First-principles data

## NdP3O9 (C2221)
r2SCAN results
mean atomic volume: 13.5 Å^3/atom
observed: volume 13.35 Å³/atom (diffraction)

## CaPdCu4 (P-6m2)
r2SCAN results
mean atomic volume: 15.3 Å^3/atom